Calculated properties

In3Pd2Gd (P6/mmm) was studied in GGA-PBEsol, where its formation energy equals -0.56 eV/atom.
Pd3IrLa2Sb4 (P-4m2) was studied in r²SCAN, where its permittivity at 633 nm (ε1) equals 1.3 and its permittivity at 633 nm (ε2) equals 16.
Within r²SCAN, Zn2Na2O3 (P43212) is found to have a calculated least direct gap of 1.80 eV.
Within an estimate of Ce³⁺'s light (PBEsol ΔSCF and a learned potential's force constants, scaled to measurement), CaBa2Si2O5Br4 (P4212) (remark: in a strongly distorted host) is found to have an estimated energy of Ce³⁺'s 5d-4f emission of 3.20 eV.